Calculated properties

PBEsol+DMFT run on anti-CdI2-type Ti2O in P-3m1, +2.25% shear, axes [0001] and [1-100] finished: Sommerfeld coefficient = 3.045 mJ/(mol K²)
PBEsol+DMFT run on cubic Laves phase YCo2 in Fd-3m, +1.6% (111) biaxial strain, out-of-plane dimension fixed finished: Sommerfeld coefficient = 13.026 mJ/(mol K²); vs measured: unstrained YCo2 (Fd-3m): Sommerfeld coefficient = 36.3 mJ/(mol K²)
PBEsol+DMFT run on HNiSe2 in Pmn21, at the lattice parameters of HNiS2 finished: Sommerfeld coefficient = 3.760 mJ/(mol K²)
PBEsol+DMFT run on Sr2Fe2BiSbN in Cm, at the lattice parameters of Sr2Fe2BiAsN finished: Sommerfeld coefficient = 21.840 mJ/(mol K²)